Simulation summary

Pd3TaTeSe7 (Pm) | r2SCAN+D3(BJ) | volume: 21.7 Å^3/atom
ScCuPb (P-62m), -0.8% biaxial strain in the (10-10) plane | PBEsol | volume: 19.3 Å^3/atom
Mn4SnH2Si4B2O18 (P-1) | r2SCAN+U | volume: 11.0 Å^3/atom; vs experiment: volume 10.94 Å³/atom (diffraction)
ZnGaON (Pmc21) | r2SCAN | volume: 11.7 Å^3/atom